Simulation summary

Formula	Space group	System	Theory	Remark	Computed energy band gap [eV]	experiment
NaAuHfO3	C2/m	-	r2SCAN meta-GGA	-	2.6	-
K2Hf3O6(O2)	P2_1/m	-	r2SCAN0	-	6.0	-
Ni3P	-	(001) film, about 10 Å thick, with Pt for the outermost Ni	HSE06 hybrid DFT	-	0.0	-
Co3Ni	P6_3/mmc	-	r2SCAN meta-GGA	-	0.0	-
MnFe5	F-43m	at 5 GPa	r2SCAN+rVV10	-	0.0	-
Sr4Sb2O	I4mm	-	TM	doubtful	1.0	-
YAuC2	Amm2	-	HSE06 hybrid DFT	-	0.0	-
KCdVBr6	C2/c	-	HSE06 hybrid DFT	-	2.7	-
Rb3Tl3SrBr8	R-3m	-	HSE06 hybrid DFT	-	4.4	-
3R beta-CuCNS	R3m	+2% uniaxial strain along [11-20]	PBEsol0	-	4.1	CuCNS (β, R3m): optical gap = 3.6 eV (p-type, absorption edge at 345 nm, diffuse reflectance)
SnGe2Si6C	Cm	-	r2SCAN meta-GGA	-	0.5	-
SrMgZn2O4	I-42m	-	HSE06 hybrid DFT	-	3.1	-
CrTiVS4	Cm	-	HSE06 hybrid DFT	-	1.3	-
KNiP3O9	R3	-	HSE06 hybrid DFT	-	6.2	-
MnV5B8	C2	-	HSE06 hybrid DFT	-	0.0	-
CSe2	P6_3/mmc	-	HSE06 hybrid DFT	-	0.0	-
Hf3TiO8	C2/m	-	HSE06 hybrid DFT	-	4.2	-
MgWO4	P2/c	-	HSE06 hybrid DFT	-	4.4	band gap = 4.06 eV (wolframite, monoclinic)
CsSnI3	Pnma	on the r2SCAN+rVV10 structure	HSE06 with spin-orbit coupling	it relaxed far from the starting structure	0.7	-
SnWO4	P21/c	-	r2SCAN meta-GGA	-	0.0	SnWO4 (β, P213): band gap = 2.7 eV (approximate)
Ag3TeS3Br	R3m	-	HSE06 hybrid DFT	-	2.1	-
La3FeGe	P4mm	-	AM05	-	0.0	-
NiGa	Cmcm	on the lattice of NbGa	r2SCAN meta-GGA	-	0.0	-
GeOF2	C2/m	-	HSE06 hybrid DFT	-	6.1	-